First-principles data

HSE run on orthorhombic La₃GaO₆ (space group Cmc2₁, No. 36) finished: calculated energy gap = 5.5 eV
HSE06+D3 run on tetragonal AgBi₇O₈Cl₈ (space group P4mm, No. 99) finished: calculated energy gap = 2.0 eV
GGA-PBEsol run on cubic Na₃As (space group Pm3̄m, No. 221) finished: calculated energy gap = 0.3 eV
MGGAC run on hexagonal W₂ReS₆ (space group P6̄m2, No. 187) finished: calculated energy gap = 0.0 eV
GGA-PBEsol run on BaVO3 (space group P63/mmc) finished: calculated energy gap = 0.0 eV
HSE06+D3(BJ) run on triclinic C₁₈H₁₄O₂S₂ (space group P1̄, No. 2) finished: calculated energy gap = 1.4 eV
B1WC run on spinel CdGa₂O₄ (space group Fd3̄m, No. 227), at 4 GPa finished: calculated energy gap = 3.3 eV [observed: CdGa2O4 (Fd-3m) at ambient pressure: band gap 3.5 eV (powder, diffuse reflectance)]
HSE run on tetragonal FeCoBe₂ (space group I4/mmm, No. 139) finished: calculated energy gap = 0.0 eV